* SnPb3S4 (No. 65): PBEsol energy relative to the C2/m ordering with 42% unlike pairs 0.365 meV per atom
* In4IrSc5(110) (No. 123), 8.9 Å film: HSE06 (remark: doubtful: it includes the strain energy of another functional's geometry) specific surface energy 1.17 J/m²
* BaSO3 (Pm): r²SCAN elastic constant C44 21.3 GPa, elastic constant C55 3.9 GPa, elastic constant C66 31.3 GPa, elastic constant C15 1.1 GPa, elastic constant C25 2.5 GPa, elastic constant C35 4.7 GPa
* MoHfS3Te (No. 156), at 4 GPa: SCAN+rVV10 atomic volume 19.5 Å³/atom
* Sc2MnSnC (P4/mmm): r²SCAN Mn–C nearest-neighbor distance 2.05 Å, Sc–C nearest-neighbor distance 2.28 Å, Sc–Sn nearest-neighbor distance 3.07 Å
* LuMnNO (P4/mmm): r²SCAN (remark: not the ground state) lowest ω_opt(Γ) (< 0 if imaginary) 112.6 1/cm
* bcc Fe (Im-3m), +2% biaxial strain in the (110) plane: PBEsol+SOC calculated band gap Eg 0.00 eV [lab value: unstrained Fe (Im-3m): band gap = 0 eV (a metal, no gap)]
* Si(110)–Be interface: r2SCAN with HSE06 band edges Ec − EF at the interface 0.255 eV, EF − Ev at the interface 0.864 eV [lab value: Be on Si: Schottky barrier for electrons = 0.75 eV (lightly doped n-type, diode saturation current), Schottky barrier for holes = 0.56 eV (p-type)]
* CH4N2Se (No. 129), at 0.5 GPa: HSE06+D3 calculated band gap Eg 4.78 eV
* Ge3Si (P-4m2), (100) surface, ending in 2 Ge over GeSi, from the bulk band edges: r²SCAN surface ionisation energy 4.81 eV
* NbK6P4 (No. 186): r2SCAN+rVV10 plasma frequency 0.47 eV, rms band velocity at the Fermi level 0.51 ×10⁵ m/s, ρ0 × λ 131 ×10⁻¹⁶ Ω m², minimum plasma frequency 0.39 eV, maximum plasma energy ħω_p 0.60 eV, ρ × λ (best axis) 81.0 ×10⁻¹⁶ Ω m²
* CuNiBaGe2 (No. 119): r²SCAN atomic volume 20.6 Å³/atom
* HgAs2 (No. 69): LAK calculated band gap Eg 0.00 eV
* FeTa4Ge (No. 124): r²SCAN net magnetic moment μ 0.00 μB per atom
* LaCsS2 (No. 194), on the lattice of CsTbS2: r²SCAN lowest ω_opt(Γ) (< 0 if imaginary) 44.12 1/cm
* Ga5Pt11 (No. 10): r²SCAN E_f -0.54 eV/atom
* Cu2CdGeSeTe3 (Cm), -1.5% biaxial strain in the (001) plane: HSE06 calculated band gap Eg 0.74 eV
* zircon-type VScO4, interstitial H atom (H_i), in the growth that favours it most: r2SCAN with HSE06 band edges (remark: further charges may be stable) defect formation energy ΔHD,q (q = +1, EF = EV) -1.99 eV, defect formation energy ΔHD,q (q = 0, EF = EV) 1.17 eV, defect formation energy ΔHD,q (q = -1, EF = EV) 6.10 eV
* TiZrSr2O6 (No. 87): r2SCAN + spin-orbit coupling r2SCAN gap with SOC 3.10 eV
* NiLa4Ge3 (No. 25): r²SCAN ρλ product along the least favorable axis 266 ×10⁻¹⁶ Ω m²
* Ti4Mg2O9 (No. 165): r2SCAN+U average Bader volume of Mg 4.6 Å^3, average Bader volume of Ti 7.4 Å^3, average Bader volume of O 12.9 Å^3
* Cr2PdNa3Se6 (No. 12): r²SCAN net magnetic moment μ 0.42 μB per atom
* Na2HI (No. 129): r²SCAN electric field gradient Vzz at H -0.017 ×10²¹ V/m², EFG asymmetry parameter η at the H site 0.00, abs(CQ) for H 0.0012 MHz, highest nuclear quadrupole resonance frequency of hydrogen 0.0009 MHz, electric field gradient Vzz at I -2.02 ×10²¹ V/m², EFG asymmetry parameter η at the I site 0.00
* C17H18O4 (No. 9): r2SCAN+rVV10 b-axis hole effective mass 3.0 m0, hole effective mass at 2° from the c axis 4.5 m0, effective hole mass along a direction tilted 2° from the normal to the b–c plane 34 m0